Within r2SCAN, Zn₂Ag₄Mg in I4/mmm, tetragonal is found to have a bare intraband plasma frequency ħω_p of 7.59 eV, a lowest unscreened intraband plasma energy over electric-field directions of 7.50 eV, a ħω of the lowest plasmon of 7.95 eV, a plasmonic FOM (−Re ε/Im ε) at 633 nm of 1.5, a solar absorptivity of the opaque material of 17 % and a visible transmittance T_vis at a film thickness of 10 nm of 24 %.

TiMnBa₂O₆ in Fm3̄m, cubic was studied in r²SCAN+U, where its number of electrons in occupied 5p states per Ba atom equals 5.9, its centre of gravity of the occupied Ba 5p states with respect to the top of the valence band equals -9.78 eV, its number of electrons in occupied 3d states per Mn atom equals 4.8, its centre of gravity of the occupied Mn 3d states with respect to the top of the valence band equals -4.01 eV, its number of electrons in occupied 3d states per Ti atom equals 2.0 and its centre of gravity of the occupied Ti 3d states with respect to the top of the valence band equals -2.98 eV.

Within r²SCAN+rVV10, C₁₂H₁₀CuN₂O₈ in P1̄, triclinic is found to have an atomic volume of 9 Å³ per atom.

Ti2Rh2BiSb in Pm was studied in r2SCAN, where its C11 equals 218 GPa, its C12 equals 109 GPa, its C13 equals 109 GPa, its C22 equals 218 GPa, its C23 equals 110 GPa and its C33 equals 216 GPa.

In₂Cu₂SeSTe₂ in C2, monoclinic was studied in MACE-MPA-0+D3(BJ) (machine-learned potential), where its frequency of the lowest Γ-point optical mode (negative values denote imaginary frequencies) equals 48.92 cm⁻¹.

A Pd-on-Pt substitution (PdPt) in PtIr₃ in C2/m, monoclinic (substituted fraction x = 1/9) was studied in HSE06 (remark: doubtful: it includes the strain energy of another functional's geometry), where its ΔE_sub equals 0.0 eV.

The (010) facet of ZnHgSSe in Pm, monoclinic (6.0 Å thick film) was studied in LDA, where its calculated energy band gap equals 1.5 eV.

The (201̄) facet of OsMn₄Tc₃ in Pm, monoclinic was studied in r2SCAN, where its surface energy σ equals 2.4 J/m².

A neutral In interstitial in In4GaN5 in Imm2 (30-atom cell, from the pure elements) was studied in r2SCAN, where its ΔEf equals 5.7 eV.

BaAgNiF6 in C2 was studied in HSE06, where its magnitude of the largest Ni magnetic moment within atomic spheres equals 1.75 μ_B, its magnitude of the largest Ag magnetic moment within atomic spheres equals 0.63 μ_B and its magnitude of the largest F magnetic moment within atomic spheres equals 0.12 μ_B.

Within r2SCAN, SrRhAl9 in P63/mmc is found to have a Rh–Al nearest-neighbor distance of 2.53 Å and a Sr–Al nearest-neighbor distance of 3.36 Å.

CuMo2O7 in P2/c was studied in r²SCAN+U, where its modulus of rigidity equals 18 GPa and its Young's modulus of elasticity equals 46 GPa.

Within r2SCAN, ZnRh₉Mn₂ in P4/mmm, tetragonal is found to have a number of electrons in occupied 3d states per Mn atom of 5.5, a Mn 3d-band center vs. EF (occupied states) of -2.76 eV, a number of electrons in occupied 4d states per Rh atom of 8.3, a Rh 4d-band center vs. EF (occupied states) of -2.70 eV, a number of electrons in occupied 3d states per Zn atom of 10 and a Zn 3d-band center vs. EF (occupied states) of -7.06 eV.

Within r²SCAN with HSE06's shift, In₂O₃-ZnO glass (molar ratio 33.3:66.7) (remark: a learned potential made the glass) is found to have a refractive index (633 nm) of 2.156.

Within r2SCAN, Al₅Ru₆W in Cmmm, orthorhombic is found to have an ε2^inter(3 eV) of 21 and an ε2^inter(5 eV) of 9.2.

Within HSE06+D3(BJ), Nb₂O₂IBr₃ in P1, triclinic (+1% [010] uniaxial strain) is found to have a calculated energy band gap of 1.7 eV.

Within r2SCAN, USnO in P4/nmm is found to have a crystal binding energy relative to isolated atoms of 5.82 eV per atom, a volumetric mass density of 9.84 g/cm³ and an E_form (SOC) of -1.959 eV per atom.

Within r2SCAN, OsSbTe in P21/c is found to have a bulk modulus B0 of 127 GPa.

Within r²SCAN+U shifted to the HSE06 gap, AgNiInF6 in P-31c is found to have a RI (long-wavelength limit) of 1.53, a high-frequency relative permittivity of 2.35, a refractive index at a wavelength of 589 nm of 1.55, a birefringence in the long-wavelength limit of 0.022, a double refraction for 589 nm light of 0.022 and a Vd of 52.

Ba2OTe in P4/nmm (-3% biaxial strain in the (001) plane) was studied in SCAN0, where its calculated lowest direct band-gap energy E_dir equals 3.458 eV and its median energy of optical transitions equals 7.529 eV. In the lab, unstrained Ba2OTe (P4/nmm) shows a band gap of 2.93 eV (single crystal, optical absorption edge).

Within HSE06, MoPO₅ in C2/c, monoclinic (under 4 GPa pressure) is found to have a largest local magnetic moment (spin contribution) of 0.875 μ_B.

Within HSE06 + SOC, conduction-band electrons in cubic Sn₂K₂O₃ is found to have a (S²σ/τ)_max at T = 300 K subject to abs(S) ≥ 100 μV/K of 5.5 ×10¹⁰ W/(m K² s).

Au8In2Sb in C2/m was studied in r2SCAN, where its calculated band-gap energy (incl. SOC) equals 0.00 eV.

Within r2SCAN, LaNi5Sn2 in Immm is found to have a CIELAB lightness of 76, a CIELAB a* of 4, a colour coordinate b* of 5 and a CIELAB chroma of 6.

Within r²SCAN+U, NiK₄F₆ in R3̄c, rhombohedral is found to have an opposite-spin valence band edge below the VBM of 0.00 eV and an opposite-spin conduction band edge above the CBM of 0.22 eV.

Zr₃CaK₂O₈ in R3m, rhombohedral was studied in r²SCAN shifted to the HSE06 gap, where its RI (long-wavelength limit) equals 1.78, its high-frequency relative permittivity equals 3.17, its refractive index at a wavelength of 589 nm equals 1.81, its birefringence in the long-wavelength limit equals 0.144, its double refraction for 589 nm light equals 0.155 and its Vd equals 39.

TaNb2C2 in R-3m was studied in MACE-MPA-0 (machine-learned potential), where its atomic volume equals 13 Å³ per atom.

La4BiSe3 in Pmmm was studied in r²SCAN+rVV10, where its ε′(633 nm) equals 3.5 and its Im(ε) at 633 nm equals 3.9.

K3SrCd2Cl9 in P-3m1 was studied in r²SCAN+rVV10, where its Cd–Cl nearest-neighbor distance equals 2.55 Å, its Sr–Cl nearest-neighbor distance equals 2.81 Å and its K–Cl nearest-neighbor distance equals 3.29 Å.

AlW₂V₂ in C2/m, monoclinic was studied in r2SCAN, where its N_3d(EF) of V in states/(eV·V atom) equals 0.91, its N_5d(EF) of W in states/(eV·W atom) equals 0.30 and its N_3p(EF) of Al in states/(eV·Al atom) equals 0.13.

Within LDA, Ag₃PSe₄ in Pmn2₁, orthorhombic is found to have a calculated lowest direct band-gap energy E_dir of 0.342 eV.

AlNiH₆ in R3̄, rhombohedral was studied in PBEsol, where its formation energy equals 0.1 eV per atom.